Compound  Symmetry  System  Method  Remark  Result  lab value
(100)-oriented InAl2NP2 surface  I-4m2, no. 119  3.7 Å film  HSE06 hybrid DFT  -  calculated E_g (direct) 1.662 eV  -
Nd3MnGaS7  P6_3, no. 173  at 600 K  r2SCAN meta-GGA  -  frequency below which phonons contribute 50% of κ_L in 100 nm grains 38 cm⁻¹; frequency below which phonons contribute 90% of κ_L in 100 nm grains 98 cm⁻¹  -
Cu2HfTeSeS  C2/m, no. 12  -  r2SCAN meta-GGA  -  convex hull distance ΔE_hull 70 meV atom⁻¹; cohesive energy 4.46 eV per atom; mass density 6.58 g/cc; formation energy per atom including spin-orbit coupling -0.802 eV per atom  -
As2Te5  C2/m, no. 12  +2% biaxial strain in the (100) plane  HSE06+D3(BJ)  -  near-Fermi-level density of states (DOS, window half-width ≈ 0.2 eV) 0.062 states/eV per atom  -
Y4CoCuS2  Pm, no. 6  -  r2SCAN meta-GGA  -  average volume per atom 21.1 A^3/atom  -
Mo3PtB3  Cmcm, no. 63  -  r2SCAN meta-GGA  -  formation energy from the elements -0.42 eV per atom  -
WSn4C5  P3m1, no. 156  -  AM05  -  near-Fermi-level density of states (DOS, window half-width ≈ 0.2 eV) 0.228 states/eV per atom  -
Rh2Pd3Bi4  C2/m, no. 12  -  r2SCAN+rVV10  -  formation energy from the elements -0.16 eV per atom  -
Cu3AsSeS3  Cm, no. 8  -  r2SCAN meta-GGA  -  Cu 3d projected DOS at the Fermi level (states/eV per Cu atom) 0.082; As 4s projected DOS at the Fermi level (states/eV per As atom) 0.036; As 4p projected DOS at the Fermi level (states/eV per As atom) 0.006; Se 4p projected DOS at the Fermi level (states/eV per Se atom) 0.10; S 3p projected DOS at the Fermi level (states/eV per S atom) 0.089  -
Y2PdZn5  Cmcm, no. 63  -  r2SCAN meta-GGA  -  real permittivity ε′ at 633 nm -15; ε″(633 nm) 13  -
6H-SrIrO3  C2/c  -  r2SCAN meta-GGA  -  logarithmic volume derivative of the magnetic moment 0.05; bulk modulus 139 GPa  SrIrO3 (Pnma): bulk modulus 187.1 GPa
Ag2BiCuF8  P-1, no. 2  -  r2SCAN meta-GGA  metallic, and in good metals electrons carry most of the heat  B/G 3.44; longitudinal elastic wave velocity (v_l) 3.91 km s⁻¹; speed of sound (transverse waves) 1.79 km s⁻¹; mean sound velocity v_m 2.02 km s⁻¹; θ_D 249 K; minimum phonon thermal conductivity 0.72 W/(m K)  -
largely disordered Au3Re–ZrO2 interface, interfacial oxygen 7 nm⁻²  -  -  r2SCAN with HSE06 band edges  a learned potential made the glass; doubtful  hole Schottky barrier 1.997 eV  -
TcCl3  C2/m, no. 12  at 300 K  r2SCAN+rVV10  -  κ-weighted median phonon group velocity for transport along the most conductive direction 2.5 km s⁻¹; median heat-carrier lifetime in the most thermally conductive direction 14 ps  -
SrY2AgAu2In3  Amm2, no. 38  -  r2SCAN meta-GGA  -  real permittivity ε′ at 633 nm -6.4; ε″(633 nm) 20  -
YbCrSb3  Pbcm  -  r2SCAN meta-GGA  -  N(E_F) including spin-orbit coupling 0.96 per eV per atom  -